First-principles data

HSE06 + spin-orbit coupling predicts that n-type carriers in NaSnP [P6<sub>3</sub>mc] has a maximum PF/τ at 300 K of 14 ×10¹⁰ W/(m K² s), a maximum PF/τ at 600 K of 39 ×10¹⁰ W/(m K² s) and a maximum PF/τ at 900 K of 65 ×10¹⁰ W/(m K² s).
DFT-HSE06 gives the complex formed by F incorporated on the O sublattice and Si incorporated on the Ge sublattice in quartz-type GeO<sub>2</sub> (remark: F_O–Si_Ge(-1) has rearranged away from the named sites) an E<sub>b</sub> (positive means attraction) for n-type limit, E<sub>F</sub> = E<sub>c</sub> of -0.34 eV.
DFT-r2SCAN predicts that Ba3Lu2O5Te [P4/mmm] has an elastic shear modulus of 42.0 GPa, a Young modulus of 106 GPa, a Poisson ratio of 0.27, a density of 7.18 g/cm3, a bulk modulus under hydrostatic loading of 70.2 GPa and a Ranganathan–Ostoja-Starzewski anisotropy index of 0.58.
r2SCAN+rVV10 with HSE06 band edges predicts that I4/mmm Ba<sub>2</sub>ZnN<sub>2</sub>(001) contacted by I4<sub>1</sub>md NbP(001) (remark: this method failed a lab check: a barrier's change between two metals on one substrate) has an n-type SBH of 0.12 eV and a p-type SBH of 1.07 eV.
HSE06 + spin-orbit coupling gives n-type carriers in BaTaO<sub>2</sub>N [P4/mmm] a maximum PF/τ at 300 K of 11 ×10¹⁰ W/(m K² s), a maximum PF/τ at 600 K of 37 ×10¹⁰ W/(m K² s) and a maximum PF/τ at 900 K of 72 ×10¹⁰ W/(m K² s).
PET-OMat-S (machine-learned potential) gives Ti<sub>2</sub>Sn [P6<sub>3</sub>/mmc] ((10-10)-plane biaxial strain: +2.4%) a volume per atom of 19.0 Å³ per atom. When unstrained Ti2Sn (P63/mmc) is measured, the volume is 17.81 Å³/atom (diffraction).
DFT-r2SCAN predicts that ZrSb<sub>4</sub>O<sub>12</sub> [I4/mmm] has a formation energy of -1.75 eV/atom.
DFT-r2SCAN predicts that CsBe<sub>2</sub>(BO<sub>3</sub>)F<sub>2</sub> [R32] (remark: signs depend on the cell's orientation) has a r<sub>11</sub>^el of -0.38 pm/V and a r<sub>41</sub>^el of 0.00 pm/V.
r2SCAN with HSE06 band edges gives interstitial Ge in Sr<sub>2</sub>GeO<sub>4</sub> [Pna2<sub>1</sub>] (in the growth limit that most favours this defect) (remark: further charges may be stable) a ΔH<sub>f</sub> (E<sub>F</sub> = E<sub>VBM</sub> + E<sub>g</sub>/2) of 3.09 eV.
DFT-r2SCAN predicts that Ag<sub>2</sub>Ga<sub>2</sub>Se<sub>3</sub>S [C2] has a maximum longitudinal piezoelectric stress coefficient of 0.27 C m⁻², a maximum thickness-mode electromechanical coupling coefficient k_t² of 0.9 %, a max. thickness-shear k² of 3.2 % and a maximum clamped-film piezoelectric constant e<sub>31</sub>,f of 0.46 C m⁻².
r2SCAN+rVV10 predicts that Cs<sub>2</sub>NdTbS<sub>4</sub> [P-3m1] has a formation energy of -2.15 eV/atom.
DFT-HSE06 predicts that Sb on Se's site in Na3SiSe4 [P21/c] (site 4e at 0.48 0.15 0.22) has a (0/+1) charge transition level above the VBM of 0.92 eV, a (0/+1) charge transition level below the CBM of 1.81 eV, a (-1/0) charge transition level above the VBM of 1.65 eV and a (-1/0) charge transition level below the CBM of 1.09 eV.
HSE06 + spin-orbit coupling predicts that n-type carriers in RbCu<sub>3</sub>S<sub>2</sub> [C2/m] has a Seebeck coefficient S at T = 900 K and doping concentration 1e+18 cm⁻³ of -486 μV/K, a Seebeck coefficient S at T = 900 K and doping concentration 1e+19 cm⁻³ of -292 μV/K and a Seebeck coefficient S at T = 900 K and doping concentration 1e+20 cm⁻³ of -128 μV/K.
GW (G₀W₀@HSE06) predicts that TlPd<sub>2</sub>Se<sub>3</sub> [P-3m1] has a theoretical band gap of 0.79 eV.
r2SCAN+rVV10 with HSE06 band edges gives Pnma NaMgF<sub>3</sub>(010) on a P6<sub>3</sub>mc GaN(11-20) substrate a ΔE<sub>v</sub> (film relative to the substrate) of -4.24 eV and a ΔE<sub>c</sub> (film relative to the substrate) of 2.16 eV.
DFT-r2SCAN gives Ba<sub>3</sub>CaSb<sub>2</sub>O<sub>9</sub> [P-3m1] a Pugh's ratio B/G of 1.56, a longitudinal wave speed c<sub>L</sub> of 6.09 km s⁻¹, a transverse wave speed c<sub>T</sub> of 3.58 km s⁻¹, a mean sound velocity v<sub>m</sub> of 3.97 km s⁻¹, a θ<sub>Debye</sub> of 484 K and a minimum lattice contribution to the thermal conductivity of 1.2 W/m·K.